DFT results

C<sub>22</sub>H<sub>24</sub>Cl<sub>4</sub>Cu<sub>2</sub>N<sub>6</sub>S<sub>2</sub> [P-1] by HSE06 → calculated bandgap 3.28 eV
calciotantite (Ta<sub>4</sub>CaO<sub>11</sub>), r2SCAN-optimized structure by r²SCANh → calculated bandgap 4.92 eV [lab value: band gap 4.5 eV (optical transmission)]
BiMoN<sub>3</sub> (bismuth molybdenum nitride) [Cmcm], ε<sub>biax</sub> = -3% in the (001) plane by HISS → calculated bandgap 1.24 eV
intermetallic Ca<sub>2</sub>Au<sub>4</sub>Zn<sub>3</sub>Al [P-4m2] by r2SCAN → calculated bandgap 0.00 eV
Sc6Zr3SO2 [C2/m], +4.5% shear strain between [001] and [010] by HISS+SOC → calculated bandgap 0.00 eV
ZnGa<sub>3</sub>Si<sub>4</sub> (zinc gallium silicide) [Imm2] by HSEsol → calculated bandgap 0.00 eV
HgNa<sub>2</sub>SiS<sub>4</sub> [I-4] by HSE06 → calculated bandgap 3.26 eV
Mo4S3SeTe4 [P3m1], -1.6% biaxial strain in the (0001) plane by SCAN → calculated bandgap 0.00 eV